DFT results

1. NaOsBr6 [R-3m], at 1 GPa: PET-OMat-S (machine-learned potential) volume 33.8 Å³ per atom
2. rhombohedral BaPt<sub>2</sub>In [No. 166]: LDA volume 24.5 Å³ per atom
3. triclinic ZrTiV<sub>2</sub>O<sub>8</sub> [No. 1]: PBEsol volume 10.4 Å³ per atom
4. Li2MgGa [Fm-3m]: HSE06 volume 16.5 Å³ per atom
5. monoclinic Na<sub>3</sub>Ce<sub>2</sub>TiSe<sub>6</sub> [No. 12]: r²SCAN+rVV10 volume 25.4 Å³ per atom
6. trigonal Li<sub>2</sub>Ni<sub>4</sub>O<sub>5</sub> [No. 164]: r²SCAN+U+rVV10 volume 8.7 Å³ per atom
7. cubic BAs [No. 216]: LDA volume 13.3 Å³ per atom [observed: volume 13.63 Å³/atom (diffraction)]
8. rhombohedral Rb<sub>4</sub>Pt<sub>3</sub>S<sub>5</sub> [No. 148]: r²SCAN volume 28.2 Å³ per atom
9. monoclinic Rb<sub>3</sub>Ca<sub>2</sub>PaO<sub>6</sub> [No. 12]: r²SCAN volume 17.4 Å³ per atom
10. tetragonal Ca<sub>2</sub>Ag<sub>3</sub>Zn<sub>5</sub> [No. 115]: r²SCAN volume 19.7 Å³ per atom
11. NaAgBi2W4O16 [Cm]: PBEsol volume 13.2 Å³ per atom
12. orthorhombic Ba<sub>4</sub>Y<sub>2</sub>Cu<sub>6</sub>O<sub>13</sub> [No. 69]: r²SCAN volume 14.1 Å³ per atom [observed: Ba4Y2Cu6O13 (Pmmm): volume 14.02 Å³/atom (diffraction)]
13. LaIrAs [I41md], -3% uniaxial strain along [100]: r²SCAN volume 22.0 Å³ per atom
14. cubic IrAl<sub>2</sub> [No. 225]: r²SCAN volume 16.7 Å³ per atom
15. CuAu-ordered CuInS<sub>2</sub>: HSE06 volume 21.5 Å³ per atom [observed: CuInS2 (I-42d): volume 21.20 Å³/atom (diffraction)]
16. orthorhombic ZrAuCuSn [No. 47]: PBEsol volume 17.9 Å³ per atom